Calculated properties

Formula, Symmetry, Case, Theory, Remark, Result, lab value
AgSb5, Cmmm, -, r2SCAN+rVV10, -, bulk resistivity times mean free path along the axis where the product is largest 12.3 ×10⁻¹⁶ Ω m², -
C15 ScCo2, -, -, DFT (PBEsol), -, atomic volume 13.0 Å³ per atom, volume 13.63 Å³/atom (diffraction)
Ag3PO4, Pmn21, -, DFT (r2SCAN), -, E_form -1.21 eV per atom, "Ag3PO4 (P-43n): formation enthalpy -1005 kJ/mol, or -1.302 eV/atom (298 K)"
SbP5, Cm, -, r2SCAN+rVV10, -, electron effective mass 0.40 m_0, -
Pb5HgSe4Te2, P-6m2, -, DFT (LDA), -, atomic volume 34.4 Å³ per atom, -
"a-B-N-Si (26 at.% N and 21 at.% Si, balance B, ρ = 2.115 g/cm³)", -, -, r2SCAN+rVV10, a learned potential made the glass, harmonic vibrational heat capacity per unit mass at 100 K 0.234 J/(g K); harmonic vibrational heat capacity per unit mass at 150 K 0.424 J/(g K); harmonic vibrational heat capacity per unit mass at 200 K 0.603 J/(g K); harmonic vibrational heat capacity per unit mass at 250 K 0.760 J/(g K); harmonic vibrational heat capacity per unit mass at 300 K 0.894 J/(g K); harmonic vibrational heat capacity per unit mass at 400 K 1.10 J/(g K), -
Y2Sc, I4/mmm, -, DFT (r2SCAN), -, spectral position of the reflectivity minimum 390 nm; reflectivity at the dip 44 %, -
BaSrHfZrO6, P21, -, DFT (r2SCAN), -, ν of the strongest IR band 200 1/cm; intensity of the strongest IR band 1663 km/mol; total intensity of the IR-active modes 12329 km/mol; maximum polar LO phonon wavenumber 810 1/cm, -
CaCu3Zn2, P6/mmm, -, DFT (r2SCAN), -, R(450 nm) 60 %; R(550 nm) 73 %; R(633 nm) 82 %; R(650 nm) 82 %, -
Be2PoTe, Pna21, interstitial H, "r2SCAN, against HSE06's band edges", -, "donor ionization energy 2.22 eV; depth of the defect's deepest level from the nearer band edge 0.43 eV; acceptor level above the VBM 0.43 eV; ΔE_form(H_i, q = +1) at the VBM 1.64 eV", -
Zn8Se7S, F-43m, "Vac_Zn defect, 16e (0.62, 0.62, 0.62)", r2SCAN with HSE06 band edges, -, photoluminescence linewidth at 300 K for recombination of a conduction-band electron with the defect in charge state -1 0.34 eV, -
TlSbO3, R-3, -, r2SCAN+rVV10, -, "monolayer electron affinity 2.50 eV; single-layer thickness (outermost atoms, center to center) 5.27 angstrom; lattice strain on going from bulk to free-standing monolayer -0.4 %; interlayer spacing in the crystal 7.02 angstrom; shortest interlayer contact 3.54 angstrom", -
C15 ZrCr2, -, -, HSE06+D3, -, Cr spin magnetic moment m_s 3.33 μB, -
La6NiIn2, P-62m, -, DFT (r2SCAN), -, closest La–Ni contact distance 2.88 angstrom; closest La–In contact distance 3.40 angstrom, -
Ta3Mn8In, P3m1, -, DFT (r2SCAN), -, bulk resistivity times mean free path along the axis where the product is largest 50.5 ×10⁻¹⁶ Ω m², -
VPO4F, P-1, "neutral P_V defect (site 2 of 2), relative to the pure elements, supercell of 28 atoms", DFT (PBEsol), -, defect formation energy 2.54 eV, -